Simulation summary

NbVWMo [F-43m] was studied in r2SCAN, where its volume equals 15.6 Å³ per atom. MnNi5Sn2N2 [I4/mmm] was studied in PBEsol, where its volume equals 11.5 Å³ per atom. LiYTe2 [P3m1] was studied in r2SCAN, where its volume equals 31.5 Å³ per atom. tetragonal barium metatitanate ((110)-plane biaxial strain: -2.4%) was studied in PBEsol, where its volume equals 12.2 Å³ per atom. When unstrained BaTiO3 (P4mm) is measured, the volume is 12.81 Å³/atom (298 K, diffraction). Li2NiCoO4 [C2/c] was studied in r²SCAN+U, where its volume equals 8.1 Å³ per atom. Within PET-MAD-S 1.6 (machine-learned potential), Sc2Al3AgSe8 [Imm2] is found to have a volume of 23.2 Å³ per atom. Ca2SiTeO7 [Imma] was studied in HSE06, where its volume equals 11.1 Å³ per atom. Hf3TiP4 [P2/c] was studied in MACE-MPA-0 (machine-learned potential), where its volume equals 17.1 Å³ per atom. Within r2SCAN, Ti2Te3 [C2/m] is found to have a volume of 25.7 Å³ per atom. Within LDA, CoCrRhSe4 [Cm] (parallel spins) is found to have a volume of 16.4 Å³ per atom. Li3AgH4Se2S2 [P2] (2 + 2 superlattice) was studied in PBEsol, where its volume equals 16.7 Å³ per atom. InN (indium mononitride) was studied in r²SCAN+rVV10, where its volume equals 15.5 Å³ per atom. In the lab, it shows a volume of 15.39 Å³/atom (diffraction). Within HSE06+D3, CBr4 (tetrabromomethane) [C2/c] (pressurized to 8 GPa) is found to have a volume of 21.5 Å³ per atom. Cr2Se3 (chromium sesquiselenide) [C2/m] was studied in r2SCAN, where its volume equals 20.0 Å³ per atom. In the lab, Cr2Se3 (R-3) shows a volume of 19.49 Å³/atom (diffraction). Within r²SCAN+rVV10, In3Te [Pmmn] is found to have a volume of 28.2 Å³ per atom. Cs2MgIBr3 [Immm] (pressurized to 1.5 GPa) was studied in r2SCAN, where its volume equals 37.2 Å³ per atom. Cs2LiInCl6 [P-3m1] was studied in PET-OMat-S (machine-learned potential), where its volume equals 31.0 Å³ per atom. As measured, Cs2LiInCl6 (R-3m) has a volume of 28.02 Å³/atom (diffraction). Pt4Cu3 [I4/mmm] was studied in EAM (force field), where its volume equals 13.3 Å³ per atom. Within r2SCAN, Mg2In [P-62m] is found to have a volume of 22.8 Å³ per atom. CrV2(PO4)3 [C2/c] was studied in r²SCAN+U, where its volume equals 11.8 Å³ per atom. Within PBEsol, LaSn2 [P-3m1] is found to have a volume of 29.0 Å³ per atom. Within r2SCAN, LiPtH3 [Pm-3m] is found to have a volume of 8.7 Å³ per atom. Sb2SiSe5 [P21/c] was studied in r²SCAN+rVV10, where its volume equals 28.0 Å³ per atom. Within HISS+SOC, AgAuNiIn [P3m1] is found to have a volume of 16.9 Å³ per atom. Within r2SCAN, spinel zinc gallium oxide (uniaxial strain ∥ [111]: -0.5%) is found to have a volume of 10.3 Å³ per atom. Within PET-OMat-S (machine-learned potential), CdSe [Fm-3m] (+1% biaxial strain in the (001) plane) is found to have a volume of 24.0 Å³ per atom. In experiments on unstrained CdSe (P63mc), the volume is 28.05 Å³/atom (diffraction). InGeTe2 [Imma] was studied in r2SCAN, where its volume equals 28.4 Å³ per atom. D019 MoIr3 was studied in r2SCAN, where its volume equals 14.4 Å³ per atom. In experiments on it, the volume is 14.29 Å³/atom (diffraction). Within r²SCAN+rVV10, YAgHfTe4 [P2/m] is found to have a volume of 30.9 Å³ per atom. Within r2SCAN, Tc3Si [Fm-3m] is found to have a volume of 13.8 Å³ per atom. Cu2AgVTe4 [P-42m] was studied in PET-OMAD-S (machine-learned potential), where its volume equals 26.6 Å³ per atom. Within LDA, Bi2O2Te (bismuth oxytelluride) [I4/mmm] is found to have a volume of 19.3 Å³ per atom.